r2SCAN gives Mg6NiIn3 [#58] a plasma frequency of 4.74 eV, a rms Fermi velocity of 7.20 ×10⁵ m/s, a resistivity times mean free path of 16.7 ×10⁻¹⁶ Ω m², a lowest plasma frequency of 4.16 eV, a highest plasma frequency of 5.55 eV and a resistivity times mean free path along best axis of 12.4 ×10⁻¹⁶ Ω m². r2SCAN gives ThPd2Si2 [#139] a plasma frequency of 4.96 eV, a rms Fermi velocity of 6.29 ×10⁵ m/s, a resistivity times mean free path of 12.8 ×10⁻¹⁶ Ω m², a lowest plasma frequency of 4.40 eV, a highest plasma frequency of 5.93 eV and a resistivity times mean free path along best axis of 9.29 ×10⁻¹⁶ Ω m². r2SCAN gives NiAu2 [#139] a plasma frequency of 5.20 eV, a rms Fermi velocity of 5.76 ×10⁵ m/s, a resistivity times mean free path of 11.9 ×10⁻¹⁶ Ω m², a lowest plasma frequency of 5.20 eV, a highest plasma frequency of 5.22 eV and a resistivity times mean free path along best axis of 11.8 ×10⁻¹⁶ Ω m². r2SCAN gives In2GaSn [Fm-3m] a plasma frequency of 9.27 eV, a rms Fermi velocity of 13.2 ×10⁵ m/s and a resistivity times mean free path of 8.01 ×10⁻¹⁶ Ω m². r2SCAN gives RhZn4 [#87] a plasma frequency of 5.96 eV, a rms Fermi velocity of 7.72 ×10⁵ m/s, a resistivity times mean free path of 10.9 ×10⁻¹⁶ Ω m², a lowest plasma frequency of 5.88 eV, a highest plasma frequency of 6.11 eV and a resistivity times mean free path along best axis of 10.3 ×10⁻¹⁶ Ω m². r2SCAN predicts that YZrRu6B4 [Pmmm] has a plasma frequency of 4.21 eV, a rms Fermi velocity of 3.43 ×10⁵ m/s, a resistivity times mean free path of 11.2 ×10⁻¹⁶ Ω m², a lowest plasma frequency of 3.33 eV, a highest plasma frequency of 5.56 eV and a resistivity times mean free path along best axis of 7.08 ×10⁻¹⁶ Ω m². r2SCAN gives La3Pt4Ga2 [#12] a plasma frequency of 3.42 eV, a rms Fermi velocity of 4.15 ×10⁵ m/s, a resistivity times mean free path of 18.9 ×10⁻¹⁶ Ω m², a lowest plasma frequency of 2.57 eV, a highest plasma frequency of 4.23 eV and a resistivity times mean free path along best axis of 13.6 ×10⁻¹⁶ Ω m². r2SCAN predicts that Tb2Ni5C3 [#127] has a plasma frequency of 1.36 eV, a rms Fermi velocity of 1.80 ×10⁵ m/s, a resistivity times mean free path of 51.3 ×10⁻¹⁶ Ω m², a lowest plasma frequency of 1.35 eV, a highest plasma frequency of 1.38 eV and a resistivity times mean free path along best axis of 47.3 ×10⁻¹⁶ Ω m². r2SCAN predicts that Y2Cu2Au [#12] has a plasma frequency of 3.62 eV, a rms Fermi velocity of 4.15 ×10⁵ m/s, a resistivity times mean free path of 16.9 ×10⁻¹⁶ Ω m², a lowest plasma frequency of 2.62 eV, a highest plasma frequency of 4.58 eV and a resistivity times mean free path along best axis of 10.9 ×10⁻¹⁶ Ω m². r2SCAN predicts that Ti [Cmcm] has a plasma frequency of 3.12 eV, a rms Fermi velocity of 2.55 ×10⁵ m/s, a resistivity times mean free path of 14.1 ×10⁻¹⁶ Ω m², a lowest plasma frequency of 2.94 eV, a highest plasma frequency of 3.25 eV and a resistivity times mean free path along best axis of 12.5 ×10⁻¹⁶ Ω m². In the lab, Ti (P63/mmc) shows a plasma energy of 2.52 eV (Drude fit by eye to infrared optical constants). r2SCAN predicts that EuNi2Si2N [#139] has a plasma frequency of 3.39 eV, a rms Fermi velocity of 4.13 ×10⁵ m/s, a resistivity times mean free path of 18.4 ×10⁻¹⁶ Ω m², a lowest plasma frequency of 2.38 eV, a highest plasma frequency of 3.80 eV and a resistivity times mean free path along best axis of 15.1 ×10⁻¹⁶ Ω m². r2SCAN predicts that Ca3CuGa3 [#12] has a plasma frequency of 3.08 eV, a rms Fermi velocity of 3.55 ×10⁵ m/s, a resistivity times mean free path of 20.2 ×10⁻¹⁶ Ω m², a lowest plasma frequency of 2.27 eV, a highest plasma frequency of 4.02 eV and a resistivity times mean free path along best axis of 12.9 ×10⁻¹⁶ Ω m².